Simulation summary

- BaAgAsS3 (space group C2/m), (11-1) surface, ending in half a plane of S over As: r2SCAN+rVV10 directionally averaged tensile surface stress 0.2 N/m
- Cd4Te2SeS (space group I-4): DFT (r2SCAN) shear modulus G 15 GPa, E 41 GPa
- wurtzite gallium nitride, Zr_Ga: r2SCAN with HSE06 band edges (remark: further charges may be stable) (1+/0) donor level above the valence band 3.17 eV, donor ionization energy (1+/0) 0.03 eV
- Ni2LaCa (space group Amm2): DFT (r2SCAN) Ca 3d partial density of states at the Fermi level per eV per Ca atom 0.29, La 5d partial density of states at the Fermi level per eV per La atom 0.83, La 4f partial density of states at the Fermi level per eV per La atom 0.077, Ni 3d partial density of states at the Fermi level per eV per Ni atom 0.45
- Sr6La3Cu3Ti3O20 (space group Cm): r2SCAN shifted to the HSE06 gap refractive index extrapolated to infinite wavelength 2.37, high-frequency dielectric constant 5.62, refractive index n (λ = 589 nm) 2.63, optical birefringence (λ → ∞) 0.306, birefringence at 589 nm 1.029, threshold energy for direct absorption of 1 per micrometer 1.85 eV
- GaAl3P4 (space group P-43m), interstitial Al: r2SCAN with HSE06 band edges (remark: further charges may be stable) number of unpaired electrons per defect of charge +3 0.00, number of unpaired electrons per defect of charge +2 1, number of unpaired electrons per defect of charge +1 0.00
- V2MnCs2O6Cl2 (space group Cmm2): r2SCAN+U E above hull 4 meV per atom, ρ 3.56 g cm⁻³
- NdLiGeO4 (space group Pbcn): hybrid DFT (HSE06) (remark: 4f levels left out) calculated lowest direct bandgap 6.10 eV
- MgMoN2 (space group P63/mmc): DFT (r2SCAN) cell volume per atom 9.6 Å³ per atom; vs measured: volume = 9.68 Å³/atom (298 K, diffraction)
- RbSbH2Br8 (space group P-1): r2SCAN+rVV10 occupied H 1s band centre relative to the VBM -5.03 eV, Br 4p PDOS per atom integrated over occupied states 5.3, occupied Br 4p band centre relative to the VBM -1.56 eV
- amorphous Fe60Y19B14Si7: DFT (r2SCAN) (remark: a learned potential made the glass; this method failed its lab check) phononic thermal conductivity kph at 300 K 0.61 W m-1 K-1
- ZrCoSi3 (space group Cmmm), (100) surface, 3.8 Å film: PBEsol+SOC electronic density of states near the Fermi level (within about 0.2 eV) 0.758 states/eV per atom, largest local magnetic moment (spin contribution) 0.732 Bohr magnetons, maximum absolute local orbital moment 0.040 Bohr magnetons
- P63/mmc Zr(10-11) on Fm-3m HoTe(100): r2SCAN+rVV10 work per unit area to separate the interface into two free surfaces 2.01 J/m², shortest distance across the interface 2.97 Å, interfacial contact potential 0.630 eV
- MgPbSeTe (space group R3m): DFT (PBEsol) cell volume per atom 26.9 Å³ per atom
- V5NiRh4 (space group Pmmm): DFT (r2SCAN) distance between nearest vanadium atoms 2.52 Å, dNN(Ni–Rh) 2.59 Å, dNN(V–Rh) 2.62 Å
- Ga4CdSb4Se (space group R3m), C_Sb, Wyckoff position 3a (0, 0, 0.75): r2SCAN+rVV10 with HSE06 band edges acceptor ionization energy (0/1-) 0.03 eV, (0/1-) acceptor level below the conduction band 0.77 eV